Calculated properties

When α′-NaV$_{2}$O$_{5}$ (on the r2SCAN structure) is calculated with PBEsol+U (remark: on the structure from r²SCAN), the high-frequency relative permittivity is 8.36. Experimentally, it has an electronic permittivity of 4.9 (single crystal, along a, 300 K, oscillator fit to infrared reflectivity).
When Sn2(BF4)F3 in Pnma is calculated with HSE06 hybrid DFT, the high-frequency relative permittivity is 2.60, the refractive index is 1.61, the linear birefringence is 0.020, the reflectivity below the band gap is 0.055 and the electronic polarisability is 12.7 Å³ per formula unit.
We ran HSE06 hybrid DFT on C1 N2 O2 Pr2 in P$\bar{3}$m1 and found that its high-frequency relative permittivity is 3.74, its refractive index is 1.93, its linear birefringence is 0.274, its reflectivity below the band gap is 0.101 and its electronic polarisability is 12.9 Å³ per formula unit.
We ran HSE06 hybrid DFT on Pd1 Rb2 Te2 in Immm and found that its high-frequency relative permittivity is 6.42, its refractive index is 2.53, its linear birefringence is 1.214, its reflectivity below the band gap is 0.188 and its electronic polarisability is 26.6 Å³ per formula unit.
We ran r2SCAN meta-GGA on Sr18NiTi8O36 in C2/m and found that its high-frequency relative permittivity is 4.81, its lowest Γ-point optical vibrational wavenumber is 84 cm-1, its highest phonon frequency at Γ with the non-analytical term correction is 816 cm-1, its static birefringence is 3.33 and its frequency of the softest polar mode is 103 cm-1.
When Mg4B6O13 in I-43m is calculated with r2SCAN meta-GGA, the high-frequency relative permittivity is 2.71, the ε$_{ionic}$ is 4.03, the refractive index is 1.65, the linear birefringence is 0.000, the reflectivity below the band gap is 0.060 and the electronic polarisability is 18.2 Å³ per formula unit.
When O19 Sc2 Zr8 in P$\bar{4}$m2 is calculated with r2SCAN meta-GGA, the high-frequency relative permittivity is 5.01, the ε$_{ionic}$ is 41.0, the refractive index is 2.24, the linear birefringence is 0.095, the reflectivity below the band gap is 0.146 and the electronic polarisability is 45.0 Å³ per formula unit.
We ran r2SCAN meta-GGA on In1 La1 S3 in Pnma and found that its high-frequency relative permittivity is 8.03, its ε$_{ionic}$ is 16.0, its refractive index is 2.83, its linear birefringence is 0.056, its reflectivity below the band gap is 0.229 and its electronic polarisability is 18.6 Å³ per formula unit.
When Au1 F6 O3 Ru2 in Cm is calculated with r2SCAN and HSE06 (remark: has imaginary modes), the high-frequency relative permittivity is 6.94, the refractive index is 2.63, the linear birefringence is 1.010, the reflectivity below the band gap is 0.202, the electronic polarisability is 27.7 Å³ per formula unit and the frequency of the highest polar LO mode is 915 cm-1.
When F3 Fe1 Na2 O4 S1 in P2$_{1}$/m is calculated with HSE06 hybrid DFT, the high-frequency relative permittivity is 2.40, the refractive index is 1.55, the linear birefringence is 0.080, the reflectivity below the band gap is 0.047 and the electronic polarisability is 10.3 Å³ per formula unit.
We ran r2SCAN meta-GGA on As1 O6 Sc1 Zn2 in C2/c and found that its high-frequency relative permittivity is 4.07, its ε$_{ionic}$ is 10.7, its refractive index is 2.02, its linear birefringence is 0.123, its reflectivity below the band gap is 0.114 and its electronic polarisability is 13.3 Å³ per formula unit.
When orthorhombic CaTa$_{2}$O$_{6}$ is calculated with r2SCAN meta-GGA, the high-frequency relative permittivity is 4.56, the ε$_{ionic}$ is 35.5, the refractive index is 2.13, the linear birefringence is 0.182, the reflectivity below the band gap is 0.131 and the electronic polarisability is 14.5 Å³ per formula unit.
We ran r2SCAN meta-GGA on YScN2 in R-3m and found that its high-frequency relative permittivity is 10.0, its ε$_{ionic}$ is 54.5, its refractive index is 3.17, its linear birefringence is 0.029, its reflectivity below the band gap is 0.271 and its electronic polarisability is 9.32 Å³ per formula unit.
When S1 Se1 Si1 in Ima2 is calculated with HSE06 hybrid DFT, the high-frequency relative permittivity is 4.19, the refractive index is 2.05, the linear birefringence is 0.379, the reflectivity below the band gap is 0.118 and the electronic polarisability is 9.76 Å³ per formula unit.
When rock-salt CaTe in Fm$\bar{3}$m is calculated with HSE06 hybrid DFT, the high-frequency relative permittivity is 5.79, the refractive index is 2.41, the linear birefringence is 0.000, the reflectivity below the band gap is 0.171 and the electronic polarisability is 9.39 Å³ per formula unit.
When Au2 Ca1 O16 S4 in C2/m is calculated with r2SCAN meta-GGA, the high-frequency relative permittivity is 3.13, the ε$_{ionic}$ is 3.25, the refractive index is 1.77, the linear birefringence is 0.445, the reflectivity below the band gap is 0.077 and the electronic polarisability is 32.7 Å³ per formula unit.